| compound | space group | lab value | functional | random phase approximation (RPA) bulk modulus B [GPa] |
|---|---|---|---|---|
| geikielite (MgTiO3) | R-3 | bulk modulus = 161 GPa (single crystal, high-pressure single-crystal X-ray diffraction) | the RPA on the bulk modulus (on r2SCAN's orbitals) | 177 |
| orthorhombic CdHgO2 | Pnnm | - | the RPA on the bulk modulus (on r2SCAN's orbitals) | 70 |